First-principles data

Calculations on SnGe (F-43m) (-1.6% biaxial strain in the (001) plane) with DFT (LDA) yield a density of states within about 0.2 eV of the Fermi level of 0.055 states/eV per atom.
With WC, we obtain for cubic LaMg intermetallic (Pm-3m, no. 221) (on the lattice of LaZn) a density of states within about 0.2 eV of the Fermi level of 0.847 states/eV per atom and a mean Fermi velocity of 4.711 10⁵ m/s.
Calculations on hexagonal LiPt intermetallic (P-6m2, no. 187) with DFT-PBE (remark: doubtful) yield a density of states within about 0.2 eV of the Fermi level of 0.310 states/eV per atom.
Calculations on rutile ruthenium dioxide with DFT-r2SCAN yield a density of states within about 0.2 eV of the Fermi level of 0.485 states/eV per atom, a Drude plasma energy (mean over directions) of 3.434 eV, a Drude plasma energy (in the basal plane) of 3.475 eV, a Drude plasma energy (along c) of 3.350 eV, a resistivity times mean free path, ρλ (mean over directions) of 13.86 10⁻¹⁶ Ω m² and a resistivity times mean free path, ρλ (in the basal plane) of 13.57 10⁻¹⁶ Ω m². As measured, it has a plasma energy of 5.22 eV (Drude term of Drude-Lorentz fit, bulk) and a plasma energy of 3.16 eV (in the basal plane, reflectivity).
Calculations on cubic AuCuIn intermetallic (F-43m, no. 216) (on the lattice of AuAgIn) with DFT-PBE yield a density of states within about 0.2 eV of the Fermi level of 0.438 states/eV per atom and a mean Fermi velocity of 9.937 10⁵ m/s.
With WC, we obtain for full-Heusler ScNi2Sn a density of states within about 0.2 eV of the Fermi level of 0.636 states/eV per atom and a mean Fermi velocity of 3.768 10⁵ m/s.
With DFT-PBE, we obtain for D022 TiAl3 (I4/mmm) a density of states within about 0.2 eV of the Fermi level of 0.443 states/eV per atom and a mean Fermi velocity of 4.573 10⁵ m/s.
With DFT-PBE, we obtain for trigonal In3 S1 Te2 (P-3m1, no. 164) (on the lattice of Pb3STe2) a density of states within about 0.2 eV of the Fermi level of 0.521 states/eV per atom.